With DFT-HSE06, we obtain for delafossite GaCuO2 (space group R-3m) a theoretical band gap of 2.4 eV. Experimentally, it has a band gap of 2.55 eV (powder, optical absorption).
With r²SCAN+rVV10 with HSE06 band edges, we obtain for P-3m1 MgI2(0001) on P-31m PbSb2O6(10-11) a valence band offset ΔEv (positive if lower in PbSb2O6) of 0.349 eV and a conduction band offset ΔEc (positive if lower in PbSb2O6) of 1.27 eV.
With DFT-r2SCAN, we obtain for Cu3RuO6 (space group #148) a daylight transmittance at a film thickness of 10 nm of 35 %, a localised surface plasmon Q factor (−ε1/ε2) for 633 nm light of 0.00, a reflectance at 633 nm of 45 %, a reflectance difference between polarizations at 633 nm of 5 points, an average interband ε2 from 800 to 2500 nm of 16.7 and an average 700–1350 nm optical absorption per particle volume for a small spherical nanoparticle in water of 6.2 μm² per μm³.
With r²SCAN+rVV10, we obtain for In4BiTe2 (space group #141) a theoretical band gap of 0.0 eV.
With DFT-HSE06, we obtain for W_Si in Si33.33O66.67 glass (at.%) (mean value for the sites sampled) (remark: this method failed its lab check; a learned potential made the glass; HSE06 spreads holes too much in silica) a (+2/+1) thermodynamic transition level above the valence band edge of 2.11 eV, a (+2/+1) thermodynamic transition level below the conduction band edge of 5.38 eV, a (+1/0) thermodynamic transition level above the valence band edge of 4.08 eV, a (+1/0) thermodynamic transition level below the conduction band edge of 3.42 eV, a (0/-1) thermodynamic transition level above the valence band edge of 6.07 eV and a (0/-1) thermodynamic transition level below the conduction band edge of 1.42 eV.
With r²SCAN+rVV10, we obtain for Rb2TaTe3 (space group #2) a formation enthalpy of -0.9 eV atom⁻¹.
With DFT-r2SCAN, we obtain for ScRu4ZnGa2 (space group P4/mmm) a principal component of the electric field gradient at the scandium site of -0.53 ×10²¹ V/m², an EFG asymmetry (Sc) of 0.00, a magnitude of the Sc quadrupole coupling constant of 2.81 MHz, a highest ν_NQR(Sc) of 0.601 MHz, a principal component of the electric field gradient at the ruthenium site of -3.11 ×10²¹ V/m² and an EFG asymmetry (Ru) of 0.46.
Calculations on K2HoNpO6 (space group #225) with DFT-HSE06 (remark: 4f levels left out) yield a theoretical direct band gap of 3.08 eV, a theoretical SOC-corrected band gap of 2.73 eV and a theoretical smallest same-k valence-to-conduction gap with SOC of 2.73 eV.
Calculations on P63/mmc MoTe2(0001) on C2/c ZnSiO3(110) with r²SCAN+rVV10 yield a W_sep of 0.40 J/m2, a shortest distance across the interface of 2.93 Å and an interface dipole Δ of -0.66 eV.
Calculations on KCuHfS3 (space group #63) with HSE06 with spin–orbit coupling yield an undoped conductivity σ along lattice vector a divided by scattering time τ at 900 K of 0.0011 ×10¹⁸ per Ω m s and a relaxation-time-normalized electrical conductivity of the undoped crystal parallel to the c axis at 900 K of 0.00022 ×10¹⁸ per Ω m s.
Calculations on MgYPt4 (space group #216) with DFT-HSE06 yield a formation enthalpy of -1.0 eV atom⁻¹.
Calculations on MgNiF5 (space group #14) with r²SCAN+U shifted to the HSE06 gap yield an energy at which direct absorption first reaches 1 per micrometre of 3.65 eV, a theoretical absorption onset energy minus bandgap of 0.13 eV, an energy at which direct absorption first reaches 10 per micrometre of 4.56 eV, an optical absorption coefficient for vertical transitions at a wavelength of 589 nm of 0.00 per μm and an ideal PCE at 0.5 μm absorber thickness (direct transitions only) of 0.7 %.
With DFT-r2SCAN, we obtain for Na2CaEuF8 (space group #119) an energy above hull (E_hull) of 6 meV per atom, a crystal binding energy relative to isolated atoms of 4.51 eV atom⁻¹ and a ρ of 4.08 g cm⁻³.
With r²SCAN+U, we obtain for tetragonal spinel NiCr2O4 (remark: the magnetic order is undecided) a maximum on-site magnetic moment of 2.44 μ_B and a saturation magnetization of 0.16 T. In experiments on it, the saturation moment per atom is 0.04286 μB (distorted spinel, powder, magnetization). In experiments on NiCr2O4 (Fddd), the ordered moment is 1.83 μB (for Ni, 2 K, neutron powder diffraction).
With r²SCAN+rVV10 with independent particles and HSE06's gap, where absorption reaches 1 per μm, we obtain for LaDyO2Cl2 (space group #129) (gap: HSE06, wavelength: 420, thickness: 500) (remark: 0.94 eV above the gap) an absorption onset (α = 1 μm⁻¹) of 6.61 eV.
With DFT-r2SCAN, we obtain for Ca2PtGaO6 (space group P21/c) (remark: may be too low, without LO-TO splitting) a highest lattice vibrational frequency of 716 cm⁻¹.